[r²SCAN] La2Pt2O5 (P42/m) (remark: without LO-TO splitting): highest phonon wavenumber at q = 0 (without LO–TO splitting) = 593 cm⁻¹
[r²SCAN] B2 ZrRu (Pm-3m) (remark: without LO-TO splitting): highest phonon wavenumber at q = 0 (without LO–TO splitting) = 188 cm⁻¹
[GGA-PBEsol] Ba2Si3O8 (P21), +1.5% biaxial strain in the (001) plane, other dimensions held (remark: without LO-TO splitting): highest phonon wavenumber at q = 0 (without LO–TO splitting) = 1125 cm⁻¹
[GGA-PBEsol] CaAs3 (C2/m, monoclinic) (remark: without LO-TO splitting): highest phonon wavenumber at q = 0 (without LO–TO splitting) = 240 cm⁻¹
[r2SCAN+rVV10] PbTe2 (Pnnm, orthorhombic) (remark: without LO-TO splitting): highest phonon wavenumber at q = 0 (without LO–TO splitting) = 184 cm⁻¹
[r2SCAN+rVV10] Y3SbSe6 (Cmc21, orthorhombic) (remark: has imaginary modes; without LO-TO splitting): highest phonon wavenumber at q = 0 (without LO–TO splitting) = 214 cm⁻¹
[PET-OMat-S (machine-learned potential)] Rb2Cu2HfTe4 (C2/m) (remark: without LO-TO splitting): highest phonon wavenumber at q = 0 (without LO–TO splitting) = 159 cm⁻¹
[GGA-PBEsol] Pd4S (P-421c, tetragonal), +1% strain applied along the [110] axis (remark: without LO-TO splitting): highest phonon wavenumber at q = 0 (without LO–TO splitting) = 333 cm⁻¹
[GGA-PBEsol] MgZr3Zn2NiAl2 (Amm2, orthorhombic) (remark: without LO-TO splitting): highest phonon wavenumber at q = 0 (without LO–TO splitting) = 355 cm⁻¹
[r²SCAN] Cd3ZnSe3Te (Pm), -0.8% biaxial strain in the (010) plane (remark: without LO-TO splitting): highest phonon wavenumber at q = 0 (without LO–TO splitting) = 211 cm⁻¹
[r2SCAN+D3(BJ)] Li2BiSbSe4 (P2/m), on the lattice of Li2BiSbS4 (remark: without LO-TO splitting): highest phonon wavenumber at q = 0 (without LO–TO splitting) = 306 cm⁻¹
[GGA-PBEsol] paramontroseite VO2, under +5.4% shear between [001] and [100] (remark: without LO-TO splitting): highest phonon wavenumber at q = 0 (without LO–TO splitting) = 653 cm⁻¹; vs experimental value: unstrained VO2 (low-temperature phase, P21/c): highest zone-centre phonon 710 cm⁻¹ (infrared-active, E perpendicular to a_m, infrared spectroscopy)
[PET-OMat-S (machine-learned potential)] ordered CdSe0.2Te0.8 (R3m, rhombohedral) (remark: without LO-TO splitting): highest phonon wavenumber at q = 0 (without LO–TO splitting) = 172 cm⁻¹
[r2SCAN+rVV10] KVH2Cl8 (P-1, triclinic) (remark: without LO-TO splitting): highest phonon wavenumber at q = 0 (without LO–TO splitting) = 2581 cm⁻¹
[MACE-MPA-0 (machine-learned potential)] delafossite ScCuO2 (R-3m), +1% biaxial strain in the (11-20) plane (remark: without LO-TO splitting): highest phonon wavenumber at q = 0 (without LO–TO splitting) = 629 cm⁻¹
[rVV10] α-GeSe, (001) in-plane biaxial strain of -1% (remark: without LO-TO splitting): highest phonon wavenumber at q = 0 (without LO–TO splitting) = 213 cm⁻¹; vs experimental value: unstrained GeSe (gamma, hexagonal layered, P63mc): highest zone-centre phonon 269 cm⁻¹ (Raman spectroscopy)
[r²SCAN] In2AlN3 (Cmc21) (remark: without LO-TO splitting): highest phonon wavenumber at q = 0 (without LO–TO splitting) = 696 cm⁻¹
[MACE-MPA-0 (machine-learned potential)] ordered Cd0.2Mg0.8Se0.6Te0.4 (Cm, monoclinic) (remark: without LO-TO splitting): highest phonon wavenumber at q = 0 (without LO–TO splitting) = 273 cm⁻¹
[PET-OMat-S (machine-learned potential)] Cu3AuZn (C2/c, monoclinic) (remark: without LO-TO splitting): highest phonon wavenumber at q = 0 (without LO–TO splitting) = 214 cm⁻¹
[LDA] MoP (P63/mmc, hexagonal), under biaxial strain of +2% in the (0001) plane, other dimensions fixed (remark: without LO-TO splitting): highest phonon wavenumber at q = 0 (without LO–TO splitting) = 448 cm⁻¹; vs experimental value: unstrained MoP (P-6m2): highest zone-centre phonon 409 cm⁻¹ (single crystal, Raman at room temperature)
[r²SCAN] Cu3In2(PO4)4 (P21/c, monoclinic) (remark: without LO-TO splitting): highest phonon wavenumber at q = 0 (without LO–TO splitting) = 1166 cm⁻¹
[LDA] ZnSiN2 (I-42d, tetragonal) (remark: without LO-TO splitting): highest phonon wavenumber at q = 0 (without LO–TO splitting) = 893 cm⁻¹
[r²SCAN] CsCN5 (P21/c, monoclinic) (remark: without LO-TO splitting): highest phonon wavenumber at q = 0 (without LO–TO splitting) = 1496 cm⁻¹
[r²SCAN] In4AlN2As3 (R3m, rhombohedral) (remark: without LO-TO splitting): highest phonon wavenumber at q = 0 (without LO–TO splitting) = 537 cm⁻¹
[GGA-PBEsol] TiV5Mn4 (P4/mmm, tetragonal) (remark: without LO-TO splitting): highest phonon wavenumber at q = 0 (without LO–TO splitting) = 376 cm⁻¹
[GGA-PBEsol] WPt5 (P-62m, hexagonal), pressurized to 3 GPa (remark: without LO-TO splitting): highest phonon wavenumber at q = 0 (without LO–TO splitting) = 193 cm⁻¹
[PET-OMat-S (machine-learned potential)] Sn3Si2C3 (Fmm2, orthorhombic) (remark: without LO-TO splitting): highest phonon wavenumber at q = 0 (without LO–TO splitting) = 888 cm⁻¹
[PET-OMAD-S+D3(BJ) (machine-learned potential)] CdI2-type SiS2 (P-3m1, trigonal), +1.5% strain applied along the [11-20] axis (remark: without LO-TO splitting): highest phonon wavenumber at q = 0 (without LO–TO splitting) = 573 cm⁻¹; vs experimental value: unstrained SiS2 (bulk chain structure of edge-sharing tetrahedra, Ibam): highest zone-centre phonon 630 cm⁻¹ (Raman)
[HSE] Fr2BaCl4 (I4/mmm, tetragonal), at the lattice parameters of Fr2PbCl4 (remark: without LO-TO splitting): highest phonon wavenumber at q = 0 (without LO–TO splitting) = 286 cm⁻¹
[SevenNet-l3i5 (machine-learned potential)] Mg2Co3Ga (R-3m, rhombohedral), (0001) in-plane biaxial strain of -1% (remark: without LO-TO splitting): highest phonon wavenumber at q = 0 (without LO–TO splitting) = 321 cm⁻¹
[HSE] inverse Heusler Mn2RuSn (F-43m, cubic), (111) in-plane biaxial strain of -1.5% (remark: without LO-TO splitting): highest phonon wavenumber at q = 0 (without LO–TO splitting) = 253 cm⁻¹
[PET-OMat-S (machine-learned potential)] ordered Lu3Al0.5Ga0.5N (Fm-3m, cubic), at the lattice parameters of Sc6AlGaN2 (remark: without LO-TO splitting): highest phonon wavenumber at q = 0 (without LO–TO splitting) = 570 cm⁻¹